| crystal | symmetry | system | functional | remark | result | measured |
|---|---|---|---|---|---|---|
| trigonal Hf14Zr2C9 | P3m1 | - | r2SCAN | - | volume 15.8 Å³ per atom | - |
| antiperovskite Mn3ZnN | Pm-3m | - | r2SCAN | - | volume 12.2 Å³ per atom | volume = 11.88 Å³/atom (diffraction) |
| triclinic FeB2O4 | P-1 | (010) surface, O-terminated, with B beneath, from the bulk band edges | HSE06 | - | surface ionization energy 6.56 eV | - |
| PtS | P42/m | -3% uniaxial strain along [110] | PBEsol | - | lowest optical phonon at the zone centre (negative if imaginary) 70.88 cm⁻¹ | - |
| tetragonal Fe2B | I4/mcm | - | r2SCAN | - | density of states within about 0.2 eV of the Fermi level 0.473 states/eV per atom; spin polarisation near the Fermi level -52.63 %; largest spin moment on one atom 2.440 μB | ordered moment = 1.9 μB (tetragonal CuAl2-type, for Fe) |
| Mo2Cr3Fe | R-3m | at 12 GPa | PBEsol | - | theoretical band gap 0.00 eV | - |
| thortveitite (Sc2Si2O7) | - | +3% biaxial strain in the (100) plane, other dimensions held | r2SCAN | - | energy relative to the unstrained cell 23.38 meV/atom; mean in-plane stress, positive in tension 10.30 GPa | - |
| rhombohedral NiFe2(PO4)3 | R-3c | - | r²SCAN+U | - | site moments (Ni) 1.75 μB; site moments (Fe) 3.92 μB | - |
| tetragonal AgZn2GaO4 | I-42m | Ga_Zn | r²SCAN with HSE06 band edges | further charges may be stable | transition level above valence band (+1/0) 1.62 eV; transition level below conduction band (+1/0) 0.03 eV | - |
| fcc YH3 | - | - | r2SCAN | - | mean Bader basin volume (Y) 13.3 Å³; mean Bader basin volume (H) 7.0 Å³ | - |
| ε-Co | P4132 | - | r2SCAN | - | bulk modulus 219 GPa | Co (P63/mmc): bulk modulus = 199 GPa |
| trigonal Ba3MgTaNbO9 | P3m1 | - | r2SCAN | - | electronic permittivity by r2SCAN 4.37 | - |
| monoclinic CaAs2 | P21/m | S_As (site 2 of 2), 1 in 16 | HSE06 | - | theoretical gap between filled and empty levels 0.000 eV | - |
| monoclinic Pb2(SO4)F2 | C2/c | - | r2SCAN | - | hole mass (along c) 0.80 m_e; hole mass (along b) 0.85 m_e | - |
| tetragonal rutile SnO2 | - | V_Sn | r2SCAN | the host may rearrange around v_Sn(-1); v_Sn can rearrange into a lower defect | metastable transition level above valence band (-1/-2) 1.22 eV | - |
| Sr2TmMoO6 | C2/m | - | r²SCAN+U shifted to the HSE06 gap | - | refractive index at long wavelengths 2.14; electronic permittivity 4.59; refractive index at 589 nm 2.23; birefringence at long wavelengths 0.077; birefringence at 589 nm 0.078; onset of direct absorption at 1 per μm 3.23 eV | - |